First-principles data

r2SCAN+D3(BJ) run on Ti2Hf2S5Se3 [Pm, #6] finished: volume per atom = 21.7 Å3/atom
DFT (r2SCAN) run on BaSiH6 [R-3m] finished: volume per atom = 10.8 Å3/atom
DFT (r2SCAN) run on Au6ScY [Pmm2, #25] finished: volume per atom = 18.9 Å3/atom
DFT (r2SCAN) run on Zn2MgSe3 [Cmc2_1, #36] finished: volume per atom = 23.9 Å3/atom
r2SCAN+U run on MoSn2O6 [P321, #150] finished: volume per atom = 11.8 Å3/atom
hybrid DFT (HSE06) run on Na2PbSiSe4 [I-42m] finished: volume per atom = 27.3 Å3/atom
DFT (r2SCAN) run on delafossite copper indium oxide [R-3m, #166], -0.5% uniaxial strain along [0001] finished: volume per atom = 13.7 Å3/atom [experiment: unstrained CuInO2 (R-3m): volume 13.60 Å³/atom (diffraction)]
r2SCAN+rVV10 run on C13H9N3O4Se [P-1, #2] finished: volume per atom = 10.2 Å3/atom
hybrid DFT (HSE06) run on Tl2MoNaF6 [Fm-3m, #225] finished: volume per atom = 16.5 Å3/atom [experiment: volume 16.17 Å³/atom (diffraction)]
MACE-MPA-0+D3(BJ) (machine-learned potential) run on Sn3S2Se4 [P3m1] finished: volume per atom = 24.6 Å3/atom
r2SCAN+U run on Sr2CoIrO6 [P-1] finished: volume per atom = 12.3 Å3/atom
DFT-LDA run on ZrSn2S4Te2 [P-3m1, #164] finished: volume per atom = 23.9 Å3/atom